DFT results

## zirconium oxide (ZrO₂) (#137)
PBEsol results
energy difference ΔE with respect to the Pca21 phase: 8.87 meV/atom

## magnesium indium tin sulfide (MgIn₄SnS₈) (#160), at 300 K
r2SCAN results
median phonon mean free path for heat conduction: 72 nm
v_median of heat-carrying phonons: 2.3 km/s
median phonon scattering time for heat-carrying modes: 30 ps

## RbGdAgTe3 (Cmcm)
r²SCAN+rVV10 results
DOS at the Fermi level: 0.62 per eV per atom

## iron zinc germanide (Fe₃ZnGe₂) (#191)
PET-OMat-S (machine-learned potential) results
lowest zone-center optical phonon frequency (negative if imaginary): 36.68 cm⁻¹

## sodium copper oxide (NaCu₂O₂) (#62)
r2SCAN results
energy above the convex hull: 0.0 meV/atom
E_coh: 3.91 eV/atom
ρ_calc: 5.11 g/cm3

## GeO₈PbZn₄ (#216)
PBEsol results
ΔE_f: -1.37 eV/atom

## ZnV2O6 (P-31m)
r2SCAN results
magnitude of the V quadrupole coupling constant: 0.495 MHz
highest NQR transition frequency for V: 0.106 MHz
electric field gradient V_zz at O: 3.07 ×10²¹ V/m²
η_Q(O): 0.27
magnitude of the O quadrupole coupling constant: 1.90 MHz
highest NQR transition frequency for O: 0.563 MHz

## C₁₂H₁₆CaK₂N₁₂O₁₆ (#12), Ba substituting for K (Ba_K), in equilibrium with the phases into which the crystal would decompose
r²SCAN+rVV10 with HSE06 band edges results
remark: further charges may be stable
formation energy ΔE_f with the Fermi level at the center of the bandgap: 0.25 eV

## indium gallium nitride (InGaN₂) (#122)
r2SCAN results
calculated energy band gap: 0.77 eV
lab value: In0.5Ga0.5N (alloy, wurtzite, P63mc): band gap 1.75 eV (film, 295 K, optical absorption)

## Na3CeSb3Se8 (R-3m)
r²SCAN+rVV10 results
minimum Ce–Se interatomic distance: 2.86 angstrom
minimum Sb–Se interatomic distance: 2.87 angstrom
minimum Na–Se interatomic distance: 2.99 angstrom

## AsPZn (#24)
r2SCAN results
magnetization M: 0.00 μ_B/atom

## β-Ga2O3 (C2/m), Mg on Ga's site, site 4i at 0.34 0 0.19
HSE06 results
remark: further charges may be stable
FWHM at room temperature of the luminescence from electron capture by a centre of charge 0: 0.69 eV